Simulation summary

- LiMnP2O7 (space group C2, no. 5): r2SCAN+U calculated band gap 1.4 eV
- marcasite-type RuP2 (space group Pnnm, no. 58), using the r²SCAN-relaxed structure: LC-ωPBE calculated band gap 5.3 eV [expt.: optical gap 0.8 eV (298 K)]
- Li4TlF7 (space group F-43m, no. 216): HSE06 hybrid DFT calculated band gap 5.8 eV
- AgAuP4 (space group Cmmm): HSE06 hybrid DFT calculated band gap 0.0 eV
- RbNaBa2P2 (space group P-4m2): MS-B86bl calculated band gap 1.3 eV
- K4Ti3S14 (space group C2/c, no. 15): HSE06 hybrid DFT calculated band gap 2.2 eV
- C7H5Br2NO2 (space group P-1), -3% uniaxial strain along [001], other dimensions held: HSE06+D3(BJ) calculated band gap 3.7 eV
- YAlO3 (space group Pnma, no. 62): HSE06 hybrid DFT calculated band gap 7.4 eV
- LaPO3 (space group R3m), on the lattice of LaAsO3: HSE06 hybrid DFT calculated band gap 4.6 eV
- (11-20) Cd4HgS2Se3 surface (space group R3m, no. 160), film thickness 6.4 Å: HSE12 calculated band gap 2.5 eV
- Cs2Cu(CO3)2 (space group Fdd2, no. 43): HSE06 hybrid DFT calculated band gap 3.6 eV
- C11H13N5 (space group P-1, no. 2): HSE06 hybrid DFT calculated band gap 5.2 eV
- FePdAu2 (space group P4/mmm, no. 123): r2SCAN meta-GGA calculated band gap 0.0 eV
- In4Se3 (space group R-3m, no. 166): rSCAN calculated band gap 0.0 eV [expt.: In4Se3 (Pnnm): band gap 0.65 eV]
- VPd (space group P4/mmm): r2SCAN meta-GGA calculated band gap 0.0 eV
- NaCaLuH6 (space group P-6, no. 174): HSE06 hybrid DFT calculated band gap 4.2 eV
- MgZnMo2N4 (space group P-3m1, no. 164): HSE06 hybrid DFT calculated band gap 1.4 eV
- K2FeAlB2P4O16(OH)2 (space group P1, no. 1): HSE06 hybrid DFT calculated band gap 4.2 eV
- Ag2HgGeSe3Te (space group Cm, no. 8), P = 1 GPa: DFT-LDA calculated band gap 0.0 eV
- Ga3AlSb4 (space group P-43m, no. 215): r2SCAN+rVV10 calculated band gap 0.7 eV
- GeV3O9 (space group Cc, no. 9): HSE06 hybrid DFT calculated band gap 1.9 eV
- Pb5(PO4)3F (space group P63/m): HSE06 hybrid DFT calculated band gap 5.0 eV
- HfNbO3N (space group P2_1, no. 4): DD-RSH-CAM with spin-orbit coupling calculated band gap 4.1 eV
- La2V2N5 (space group P1): HSE06 hybrid DFT calculated band gap 1.5 eV
- Nb2VC2, (001) film, about 11 Å thick (on the ordered crystal's own axes), with Cr for the outermost V: MS-B86bl calculated band gap 0.0 eV
- ZnCN2 (space group R-3m): HSE06 hybrid DFT calculated band gap 3.4 eV [expt.: ZnCN2 (I-42d): band gap 4.32 eV (indirect gap)]
- Mg0.25Co0.75F2 (space group P4_2/mnm, no. 136), random substitutional alloy: HSE06 hybrid DFT calculated band gap 5.0 eV
- Zr4Co4NiPd (space group Pmmn, no. 59), superlattice period 2 + 2: BLYP calculated band gap 0.0 eV
- V4Ir (space group C2/m, no. 12): DFT (PBEsol) calculated band gap 0.0 eV
- BaCuScSe3 (space group P2_1/m, no. 11): r2SCAN+rVV10 calculated band gap 0.6 eV
- Zr2MoCN (space group C2): r2SCAN+SOC calculated band gap 0.0 eV
- Fe2NbS3 (space group P21/m): HSE06 hybrid DFT calculated band gap 0.2 eV